Computed values

Crystal & Symmetry & Theory & Result & measured \\
\hline
LuAgPb & F$\bar{4}$3m & linear response in PBEsol & electron-phonon coupling constant 0.10 & - \\
PbSb & Fm$\bar{3}$m & DFT (r2SCAN) & crystal density 8.65 g/cc; ΔE vs. competing phases 84 meV/atom; atomisation energy per atom 2.65 eV per atom; density of states at the Fermi level 0.59 per eV per atom & - \\
iron(II,III) sulfide & I$\bar{4}$2m & DFT (r2SCAN) & maximum atomic magnetic moment μ$_{max}$ 3.43 μB & Fe3S4 (Fd-3m): ordered moment = 3.25 μB (for Fe, on the octahedral site, the larger of the two, at 10 K, by neutron powder diffraction) \\
CaTiN$_2$ & Pmmn & hybrid DFT (HSE06) & computed E$_g$^dir 1.92 eV; crystal density 3.61 g/cc; ΔE vs. competing phases -102 meV/atom & - \\
S$_2$O$_3$Cl$_4$ & P3 & rev-vdW-DF2 & net magnetic moment μ 0.00 Bohr magnetons per atom & - \\
K3NbWO7 & P21/m & hybrid DFT (HSE06) & computed E$_g$^dir 3.01 eV & - \\
GdCuAl & P-62m & DFT (r2SCAN) & maximum atomic magnetic moment μ$_{max}$ 7.19 μB; μ_0M_s 1.55 T; spin polarization ratio at the Fermi energy (absolute value) 4 % & saturation moment per atom = 2.33 μB (Fe2P type, printed per rare-earth atom) \\
KAs$_8$ & P$\bar{3}$m1 & DFT (r2SCAN) & hyperbolic window width ΔE 0.15 eV; chroma √(a*² + b*²) 6; lightness index L* 78; CIELAB red–green component 3; CIELAB b* 5; lowest principal plasma energy 1.03 eV & - \\